Computed values

* KLiPdF6 in P312: HSE06 (remark: doubtful: it includes the strain energy of another functional's geometry) E_f -2.19 eV/atom
* Sc4Pt2Au in R-3m: r²SCAN mean atoms-in-molecules (AIM) charge on Sc 1.61 e, mean atoms-in-molecules (AIM) charge on Pt -2.44 e, mean atoms-in-molecules (AIM) charge on Au -1.54 e
* RbPt2IrSe6 in P-31m: r2SCAN+rVV10, for its lowest face specific surface energy 0.25 J/m2, surface ionisation potential (IP) of the facet 2.89 eV
* CoNiSi in Pnma: r²SCAN modulus of rigidity 95 GPa, Young's modulus E 247 GPa
* Ta4Nb5 in P-3m1: r²SCAN (remark: metallic, and in good metals electrons carry most of the heat) electronic thermal conductivity from the Wiedemann–Franz law at 300 K 31 W/m-K, bulk modulus divided by modulus of rigidity 3.89, longitudinal speed of sound 4.56 km s⁻¹, shear sound velocity 2.00 km s⁻¹, Debye-averaged speed of sound 2.25 km s⁻¹, Debye temperature (Θ_D) 256 K, minimum lattice thermal conductivity 0.69 W/m-K
* La4PtSn3 in Pmm2: r²SCAN orbital-resolved DOS at E_F for La 5d (eV⁻¹ per La atom) 0.79, orbital-resolved DOS at E_F for La 4f (eV⁻¹ per La atom) 0.070, orbital-resolved DOS at E_F for Pt 5d (eV⁻¹ per Pt atom) 0.13, orbital-resolved DOS at E_F for Sn 5s (eV⁻¹ per Sn atom) 0.011, orbital-resolved DOS at E_F for Sn 5p (eV⁻¹ per Sn atom) 0.34
* ScIr2PdB in P4/mmm: r²SCAN bulk modulus K 224 GPa
* Hf6CO in C2/m: r²SCAN plasma energy ħω_p 3.08 eV, rms Fermi velocity ⟨v_F²⟩^(1/2) 3.45 ×10⁵ m/s, electrical resistivity times electron MFP 19.8 ×10⁻¹⁶ Ω m², smallest principal plasma frequency 2.44 eV, maximum plasma frequency 3.98 eV, ρλ along the most favorable axis 12.1 ×10⁻¹⁶ Ω m²
* stannite BeCu2SnSe4 in I-42m: PET-OMAD-S (machine-learned potential) direction-averaged lattice contribution to the thermal conductivity at 300 K 7.046 W/m-K, basal-plane (⊥ c) lattice thermal conductivity at T = 300 K 7.303 W/m-K, c-axis κ_lat at 300 K 6.532 W/m-K, lattice thermal conductivity (κ_xx + κ_yy + κ_zz)/3 at 300 K with one isotope per element 7.205 W/m-K
* Ca6Sn2NF in Fm-3m: r²SCAN energy separation between the two highest valence bands 0.00 eV
* Cs4Na2Li2Cu2Ga2Se5S3 in C2, (001) surface plane: r²SCAN (remark: may be polar) surface formation energy 0.75 J/m2
* Li2TaSbO6 in R3: r²SCAN Bader volume averaged over Li sites 3.0 Å3, Bader volume averaged over Ta sites 8.9 Å3, Bader volume averaged over Sb sites 8.7 Å3, Bader volume averaged over O sites 13.3 Å3
* Rb2ThBr4F2 in C2/m: r2SCAN+rVV10 shifted to the HSE06 gap refractive index at 589 nm at 49° to the c axis 1.67, refractive index at 589 nm in a direction 38° from the a axis 1.77, index of refraction along b at a wavelength of 589 nm 1.80
* amorphous Ti86Ta14 oxide: r2SCAN+rVV10 (remark: a learned potential made the glass) ρ 4.623 g cm⁻³, elastic modulus 124.727 GPa, average cation coordination number 5.653, mean bond length 1.942 Å, formation energy -3.246 eV/atom
* Mg16ZnAl12 in I-43m: r²SCAN L* value 94, CIELAB red-green coordinate a* -1, b* 0.00, chroma in the CIE L*a*b* colour space 1
* CuPuBr6 in C2/m: HSE06 theoretical bandgap energy 1.76 eV
* trirutile Cr2WO6: Boltzmann equation in r2SCAN Wigner coherence term as a fraction of the total lattice thermal conductivity at 300 K (r2SCAN, Boltzmann transport) 2.00 %, mean phonon Γ/ω at 300 K (r2SCAN BTE) 0.90 %
* HfZr3Se8 in R-3m: r2SCAN+rVV10 E_vac − E_CBM (monolayer) 5.15 eV, overall nucleus-to-nucleus thickness of the 2D sheet 3.14 Å, monolayer strain on release from the crystal 0.0 %, interlayer d-spacing of the bulk 6.35 Å, d_min (interlayer, atom to atom) 3.88 Å
* NixCu1−xWO4 (x = 0.25) in P2/c, random mixed crystal: r2SCAN+U (remark: The cell didn't keep the structure that is given, since it was strained by 5%, so its values are those of a distorted form) mean magnitude of m_s(Cu) inside atomic spheres 0.69 μ_B, mean magnitude of m_s(Ni) inside atomic spheres 1.70 μ_B
* EuIrGe3 in I4mm: r2SCAN0 orientation-averaged shear modulus G 49.4 GPa, Young's modulus (isotropic average) 128 GPa, Poisson's ratio of a randomly oriented polycrystal 0.295, elastic tensor component C11 182 GPa, elastic tensor component C12 47.9 GPa, elastic tensor component C13 74.1 GPa
* EuPu2H8 in Immm: HSE06 theoretical bandgap energy 0.98 eV
* Fr3RbBrCl3 in Amm2: HSE06 E_f -1.97 eV/atom
* In2Al3N5 in C2: HSE06 theoretical minimum vertical band gap 3.017 eV
* In2TeSe2 in I41md: r2SCAN+rVV10 modulus of rigidity 12 GPa, Young's modulus E 29 GPa
* Sr3Sn2As4 in C2/c: r2SCAN+rVV10 Sn 5s electron count per atom (filled states) 1.3, occupied Sn 5s band centre relative to the VBM -7.87 eV, Sn 5p electron count per atom (filled states) 2.4, As 4s electron count per atom (filled states) 1.7, occupied As 4s band centre relative to the VBM -10.00 eV, As 4p electron count per atom (filled states) 4.3
* LaPtSi2 in Cmcm: r²SCAN electronic density of states N(E_F) with SO coupling 0.34 per eV per atom, atomization energy per atom with SOC 5.67 eV/atom
* Cr3N2 in R-3c: r²SCAN modulus of rigidity 116 GPa, Young's modulus E 287 GPa, Poisson ratio 0.24, mass density 6.21 g cm⁻³, bulk modulus of elasticity 181 GPa, A^U 0.04
* LiAu2 in R-3m: rev-vdW-DF2 E_f -0.33 eV/atom
* MgCuP in Pnma, Zn substitutional on Cu, in the growth environment that most promotes this defect: r2SCAN with HSE06 band edges (remark: further charges may be stable) defect formation enthalpy with the Fermi energy at midgap 0.69 eV
* SnTe2S6 in C2/m: HSE06 + SOC undoped conductivity σ divided by scattering time τ at 600 K 0.00022 ×10¹⁸ per Ω m s, undoped conductivity σ divided by scattering time τ at 900 K 0.014 ×10¹⁸ per Ω m s
* Pd6S in P-31c, (11-22) surface: RPBE vacuum work function 4.74 eV
* SiSe2 in Fd-3m: PBEsol V/N 49.8 A^3/atom [experiment: SiSe2 (Ibam): volume 28.25 Å³/atom (diffraction)]